| crystal | symmetry | case | lab value | method | remark | cell volume per atom [Å³/atom] |
|---|---|---|---|---|---|---|
| zinc oxide | - | no spin | ZnO (P63mc): volume = 11.80 Å³/atom (diffraction) | r²SCAN | - | 11.9 |
| Ag4Au3In2 | P-1 | - | - | r²SCAN | - | 18.3 |
| Ca₃Ta₂O₃S₄ | P6₃ | - | - | SevenNet-0 (machine-learned potential) | - | 19.0 |
| TaIrSi | F-43m | - | TaIrSi (Pnma): volume = 14.64 Å³/atom (diffraction) | GGA-PBEsol | - | 17.1 |
| HfTiNbSn intermetallic | P4mm | +0.8% biaxial strain in the (001) plane | - | r2SCAN+SOC | - | 19.6 |
| Cd₃SnS₂F₆ | C2/m | - | - | r²SCAN | - | 17.1 |
| sodium plutonium hafnium telluride Na₃PuHf₂Te₆ | C2/m | - | - | r2SCAN+rVV10 | - | 29.1 |
| L12 MnZn₃ | Pm3̄m | - | volume = 14.38 Å³/atom (diffraction) | GGA-PBEsol | not the ground state | 13.0 |
| Mn2Fe3Sn(PO4)6 | P1 | - | - | r2SCAN+U | - | 12.3 |
| ordered Mg₀.₅Zn₀.₅O | Cmmm | +0.5% biaxial strain in the (001) plane | - | GGA-PBEsol | - | 12.4 |
| tin monosulfide | R3 | - | SnS (Pnma): volume = 24.31 Å³/atom (diffraction) | r2SCAN+rVV10 | - | 26.4 |
| Hg₂GeSiBi₄ | I4̄ | - | - | HSE | - | 34.3 |
| Sc2CoRh3Sn2 | Fmmm | -1.5% uniaxial strain along [100] | - | GGA-PBEsol | - | 15.8 |
| MoAl5 | P-62m | - | MoAl5 (R-3c): volume = 15.47 Å³/atom (diffraction) | DFT-LDA | - | 15.0 |
| K2TlIrBr6 | R-3 | - | - | r2SCAN+rVV10 | - | 32.1 |
| cesium tin lead antimonide Cs₄SnPb₃Sb₄ | P3m1 | - | - | GGA-PBEsol | - | 41.1 |
| VCu4ZnAl2 | P4/mmm | - | - | r²SCAN | - | 12.9 |
| CaTi₂Al₂₀ intermetallic | Fd3̄m | - | - | r²SCAN | - | 16.9 |
| bismuth sulfide Bi₃S₄ | C2/m | - | - | vdW-DF-cx | - | 25.5 |
| RbCdIrBr₄Cl₂ | C2 | +3.6% biaxial strain in the (100) plane | - | r²SCAN | - | 33.9 |
| Ba₂Au₃Ga intermetallic | Fmmm | - | - | r²SCAN | - | 28.4 |
| magnesium gallium telluride MgGa₂Te₂ | I4₁/amd | - | - | r2SCAN+rVV10 | - | 30.2 |
| Tl3IrF7 | Cm | - | - | r2SCAN+rVV10 | - | 18.6 |
| InBiSb₂S₃Te₃ | Cm | Cm order with 100% unlike pairs | - | r2SCAN+D3(BJ) | - | 29.2 |